Computed values

Q: What does GAM give for yttrium nickel aluminum germanide (Y3NiAl3Ge2) in P-62m?
A: The volume is 19 A^3/atom.
In experiments on Y3NiAl3Ge2 (P-62m), the volume is 19.31 Å³/atom (diffraction).